DFT results

Q: What does DFT (r2SCAN) give for Heusler Co2FeSn in Fm-3m?
A: The V/N is 13.2 Å³/atom.

Task: estimate the PET-OMat-S (machine-learned potential) result for CuNi$_{2}$Mn$_{3}$ in P3m1.
Answer: V/N 10.9 Å³/atom

Q: What does r2SCAN+SOC give for Pd$_{3}$Mg$_{2}$Sb in P$\bar{3}$m1 ((0001) in-plane biaxial strain of -2.4%)?
A: The V/N is 16.1 Å³/atom.

Task: estimate the rigid-ion Morse (force field) result for Zr$_{3}$Ca$_{4}$O$_{10}$ in I4/mmm (P = 4 GPa).
Answer: V/N 13.9 Å³/atom

Q: What does r2SCAN+rVV10 give for BaSrSeS in R3m?
A: The V/N is 31.5 Å³/atom.

Q: What does DFT (r2SCAN) give for In2Al4N3As3 in P3m1?
A: The V/N is 17.9 Å³/atom.

Q: What does HSEsol give for ordered Mg$_{0.5}$Cd$_{0.5}$PtIn in P$\bar{4}$m2 ((001) in-plane biaxial strain of +2%)?
A: The V/N is 21.2 Å³/atom.

Q: What does rVV10 give for TiS$_{3}$ (titanium trisulfide) in P2$_{1}$/m?
A: The V/N is 19.1 Å³/atom.
Experimentally, it has a volume of 18.12 Å³/atom (293 K, diffraction).

Task: estimate the r2SCAN+U result for In$_{2}$NiGeO$_{6}$ in C222$_{1}$.
Answer: V/N 12.0 Å³/atom

Q: What does r2SCAN+rVV10 give for SnBa$_{2}$Te$_{4}$ in P2$_{1}$/c?
A: The V/N is 39.1 Å³/atom.

Task: estimate the DFT (r2SCAN) result for AlNi$_{4}$Zr$_{5}$ in P4/m.
Answer: V/N 17.0 Å³/atom

Q: What does PET-OMAD-S (machine-learned potential) give for BaSiSe3 in C2/m?
A: The V/N is 27.9 Å³/atom.